Values from experiment

By experiment, one obtains for Ca2B2O5 (P21/c, 36 atoms per cell, diffraction) a volume of the unit cell of 434 Å³.